First-principles data

We ran r2SCAN on the 119Sn Mössbauer resonance in SnIn<sub>2</sub>Pd<sub>3</sub>La<sub>3</sub> (Amm2, orthorhombic) and found that its isomer shift against CaSnO3 or SnO2 (Sn) is 1.81 mm/s, its quadrupole splitting (Sn) is -0.98 mm/s, its field gradient Vzz (Sn) is 11.5 ×10²¹ V/m² and its field gradient's asymmetry (Sn) is 0.40.
When electrons as charge carriers in Ga<sub>4</sub>Cr (Im-3m, cubic) is calculated with r2SCAN with spin–orbit coupling (remark: The undoped crystal's own electrons and holes change the coefficient by 10 μV/K or more up to 10²⁰ per cm³ at 300 K, up to 10²⁰ at 600 K and up to 10²⁰ at 900 K, and the second set's often at heavier doping and lower temperature too. Those values, of which some even have their sign reversed, hang on the overlap, and on giving electrons and holes the same relaxation time. HSE06 gives these bands no gap), the Seebeck coefficient at 300 K (doping 1e+18 per cm³) is 19 μV/K, the Seebeck coefficient at 300 K (doping 1e+19 per cm³) is 18 μV/K, the Seebeck coefficient at 300 K (doping 1e+20 per cm³) is 14 μV/K and the Seebeck coefficient at 300 K (doping 1e+21 per cm³) is -18 μV/K.
We ran r2SCAN on orthorhombic copper monosulfide and found that its electron phonon coupling lambda is 0.35, its three lowest branches share of lambda is 43 %, its superconducting temperature is 0.00 K, its superconducting temperature anisotropic is 0.00 K, its Sommerfeld coefficient with phonon enhancement is 1.8 mJ/(K² mol of formula units) and its states of both spins at Fermi level is 0.28 per eV per atom. Measurements on CuS (Cmcm) find a superconducting temperature of 1.6 K.
We ran SCAN on AlTaHf<sub>2</sub> (P4/mmm, tetragonal) and found that its formation energy is -0.19 eV/atom.
When ordered SrSe<sub>0.2</sub>S<sub>0.8</sub> (C2/m, monoclinic) is calculated with r2SCAN+rVV10 with HSE06 band edges, the p type limit above valence band is -0.37 eV and the n type limit below conduction band is -1.43 eV.
We ran r2SCAN on iron monosilicide (P2<sub>1</sub>/c, monoclinic) (remark: metallic, and in good metals electrons carry most of the heat) and found that its bulk over shear modulus is 1.61, its longitudinal sound speed is 7.42 km/s, its transverse sound speed is 4.33 km/s, its mean sound speed is 4.80 km/s, its Debye temperature is 643 K and its minimum lattice thermal conductivity is 1.8 W/(m K). As measured, FeSi (B20, P213) has a Debye temperature of 680 K (from elastic constants).
We ran HSE06 on YZn (Cmcm) and found that its density of states within about 0.2 eV of the Fermi level is 0.747 states/eV per atom and its mean Fermi velocity is 3.664 10⁵ m/s.
When monoclinic ferric arsenate (P2<sub>1</sub>/c, monoclinic) (300 K) is calculated with r2SCAN+U, the lattice thermal conductivity within one 100 nm grain (a) is 3.2 W/(m K), the lattice thermal conductivity within one 100 nm grain (b) is 2.6 W/(m K) and the lattice thermal conductivity within one 100 nm grain (c) is 4.2 W/(m K).
When GaMn<sub>2</sub>Nb (Fm-3m, cubic) (at the lattice parameters of MoMn<sub>2</sub>Ga) is calculated with r2SCAN, the density of states within about 0.2 eV of the Fermi level is 0.641 states/eV per atom, the mean Fermi velocity is 3.770 10⁵ m/s, the spin polarisation near the Fermi level is 2.34 %, the shear modulus (Hill average) is 62.21 GPa, the Young's modulus (Hill average) is 159.9 GPa and the elastic constant C11 is 162.7 GPa.
We ran MACE-MPA-0 (machine-learned potential) on InSr<sub>2</sub>CaO (P4/mmm, tetragonal) and found that its volume is 26.9 Å³/atom.
We ran r2SCAN on Sc3Nb2C4 (C2/m) and found that its states at the Fermi level is 0.38 per eV per atom.
When TaHfCuTe<sub>5</sub> (P2<sub>1</sub>/m, monoclinic) is calculated with r2SCAN+rVV10, the density is 7.87 g/cm³, the energy above competing phases is 28 meV/atom, the cohesive energy is 4.51 eV/atom and the states at Fermi level is 0.16 per eV per atom.
When the AlScCO(10-10) surface (P6<sub>3</sub>mc, hexagonal) is calculated with r2SCAN+rVV10 (remark: may be polar), the surface energy is 3.15 J/m2.
When MgHfRh2 (P4/mmm) is calculated with r2SCAN, the reflectance (450 nm) is 39 %, the reflectance (550 nm) is 50 %, the reflectance (633 nm) is 58 % and the reflectance (650 nm) is 59 %.
When a 2D form of GaS<sub>2</sub> (P-1, triclinic) (N = 3 layers) is calculated with PET-OMAD-S+D3(BJ) (machine-learned potential), the cleavage energy is 0.51 J/m2.
When silver(I) arsenate (P-43n, cubic) is calculated with r2SCAN, the density is 6.63 g/cm³, the energy above competing phases is 9 meV/atom and the cohesive energy is 3.58 eV/atom. In the lab, it shows a density of 6.66 g/cm³ (298 K).